Calculated properties

Na₇Sr₈Mg₉ (space group #164)
functional: r²SCAN, at 300 K with vibrations
r2SCAN volume at 300 K including vibrational effects: 38.36 Å3/atom

PmYNb2O8 (space group I-4)
functional: DFT (r2SCAN)
remark: 4f levels left out
E above hull: 6 meV/atom
density ρ: 5.91 g/cm³

Sr₂Pd₃Ge (space group #166)
functional: MACE-MPA-0 (machine-learned potential)
polycrystalline shear modulus in the Voigt-Reuss-Hill approximation: 28.06 GPa
modulus of elasticity (Hill average): 74.23 GPa
C11: 116.1 GPa
C12: 38.78 GPa
C13: 47.65 GPa
C33: 130.4 GPa

Ca₂YAu₃ (space group #65), (110) facet, outermost layer half a layer of Au, subsurface Ca, Au and Y
functional: DFT (r2SCAN)
surface energy per unit area: 0.96 J m⁻²

Mg₂InPN₄ (space group #31), Li incorporated on the Mg sublattice
functional: r²SCAN with HSE06 band edges
remark: further charges may be stable
full width at half maximum of the emission band at 300 K for electron capture at charge 0: 0.58 eV

La₃BeSbS₇ (space group #173)
functional: hybrid DFT (HSE06)
calculated min. direct gap: 2.15 eV
bandgap calculated with spin–orbit coupling (SOC): 2.14 eV
calculated SOC-corrected minimum direct gap: 2.14 eV

indium fluoride (space group #167), Mg incorporated on the In sublattice, at the allowed chemical potentials that minimize its formation energy
functional: r²SCAN with HSE06 band edges
remark: further charges may be stable
energy of formation for net charge -1 with the electron chemical potential at the VBM: 3.94 eV

AgAlSeS (space group #9)
functional: DFT (r2SCAN)
V/N: 22.8 Å3/atom

calcite-type gallium borate
functional: r²SCAN+rVV10, from the elastic constants
v_L (polycrystal): 8.70 km/s
transverse elastic wave velocity v_t of the polycrystalline material: 4.89 km/s
Debye characteristic temperature from elastic data: 785 K

BaAuIn (space group #187)
functional: DFT (r2SCAN)
volume-normalised absorption cross-section of a small spherical particle in water over 400–700 nm: 39 μm²/μm³
volume-normalised absorption cross-section of a small spherical particle in water over 700–1350 nm: 8.3 μm²/μm³

Sr₄Zr₃O₁₀ (space group #139), hole carriers
functional: r²SCAN with spin–orbit coupling
highest power factor normalised by the relaxation time at 300 K: 13 ×10¹⁰ W/(m K² s)
highest power factor normalised by the relaxation time at 600 K: 27 ×10¹⁰ W/(m K² s)
highest power factor normalised by the relaxation time at 900 K: 36 ×10¹⁰ W/(m K² s)

Cu₂Se₃ (space group #43)
functional: DFT (r2SCAN)
calculated energy gap: 0.00 eV

tin disulfide (space group #227), -3.6% axial strain in the [001] direction
functional: RS-DDH
calculated E_g (direct): 2.178 eV
measured: unstrained SnS2 (CdI2 type, P-3m1): smallest direct gap 2.88 eV (single crystal, forbidden direct transitions, optical absorption)

Rb₃AgNi₂F₉ (space group #12)
functional: r²SCAN+U
hole mass 3° off [101̄]: 0.92 m_e
hole mass 23° off [101]: 5.8 m_e
hole mass along the b-axis: 8.4 m_e

La3Cu4Ag2 (space group C2/m)
functional: DFT (r2SCAN)
ε_2 at 0.5 eV excluding the intraband (Drude) term: 50
ε_2 at 0.75 eV excluding the intraband (Drude) term: 47
ε_2 at 1 eV excluding the intraband (Drude) term: 55
ε_2 at 1.25 eV excluding the intraband (Drude) term: 40
ε_2 at 1.5 eV excluding the intraband (Drude) term: 18
ε_2 at 2 eV excluding the intraband (Drude) term: 6.6

La₃MnS₆ (space group #36)
functional: r²SCAN+rVV10
remark: without LO-TO splitting
top zone-centre optical mode: 335 cm⁻¹

orthorhombic ScAlN₂ (110) [wurtzite (10-10)] with a cubic GaAs (110) overlayer
functional: r²SCAN+rVV10 with HSE06 band edges
barrier height for holes going from GaAs to ScAlN₂: 1.83 eV
barrier height for electrons going from ScAlN₂ to GaAs: -1.07 eV

copper cobaltite (space group #141)
functional: r²SCAN+U
calculated min. direct gap: 1.34 eV
measured: CuCo2O4 (spinel, Fd-3m): optical gap 1.38 eV (powder, direct transition, 32 nm crystallites, diffuse reflectance)

SrRuRhGe₂ (space group #119)
functional: DFT (r2SCAN)
Rh–Ge nearest-neighbor distance: 2.44 Å
Ru–Ge nearest-neighbor distance: 2.44 Å
Sr–Ge nearest-neighbor distance: 3.34 Å

double perovskite MgLa₂ZrO₆, (010) facet, d_slab = 5.8 Å
functional: DFT (r2SCAN)
surface energy per unit area: 1.21 J m⁻²

Ag₇AuF₁₂ (space group #71)
functional: hybrid DFT (HSE06)
largest absolute integrated magnetization in any Ag atomic sphere: 0.57 μ_B

Ti(TeO₃)₂ (space group #14)
functional: DFT (r2SCAN)
average longitudinal optical (LO) phonon energy: 59 meV

orthorhombic silicon diarsenide (space group #55), absolute temperature 600 K
functional: r²SCAN+rVV10
median group speed of heat-carrying modes in the direction of poorest heat conduction: 0.88 km/s
median phonon scattering time for heat-carrying modes in the direction of poorest heat conduction: 26 ps

Pd₅Si (space group #12), (001) facet
functional: DFT (r2SCAN)
surface energy per unit area: 1.57 J m⁻²

VTeS (space group R-3m)
functional: r²SCAN+rVV10
E_form: -0.76 eV/atom

Pb2ZrTiO6 (space group R3m), Co on Ti's site, in the growth that favours it most
functional: r²SCAN with HSE06 band edges
remark: further charges may be stable
energy of formation for net charge +1 with the electron chemical potential at the VBM: 0.94 eV
energy of formation for net charge 0 with the electron chemical potential at the VBM: 1.47 eV
energy of formation for net charge -1 with the electron chemical potential at the VBM: 2.35 eV
energy of formation for net charge -2 with the electron chemical potential at the VBM: 4.33 eV

U3Fe2Si7 (space group P2/m), Zr substituting for U (next to 2 Fe and 12 Si), 1 in 6
functional: PET-OMat-S (machine-learned potential)
substitution energy: 0.04 eV

Mn₆GePo₄ (space group #85)
functional: r²SCAN+rVV10
net spin moment: 0.00 μ_B/atom

V₃Sn (space group #63), non-spin-polarized
functional: DFT (r2SCAN)
V/N: 15.3 Å3/atom
measured: V3Sn (Pm-3n): volume 14.99 Å³/atom (diffraction)

TmCrO4 (space group I4122)
functional: hybrid DFT (HSE06)
remark: 4f levels left out
calculated energy gap: 1.93 eV

Zn3ScGaO6 (space group R3m), at 300 K
functional: DFT (r2SCAN)
κ_L,a: 24 W/mK
phonon thermal conductivity along b: 24 W/mK
phonon thermal conductivity parallel to c: 11 W/mK

KNa₂AuSe₂ (space group #58)
functional: WC
remark: doubtful: it relaxed to a cell whose proportions differ from the given one's by over 8%
lowest zone-center optical phonon frequency (negative if imaginary): 35.98 cm⁻¹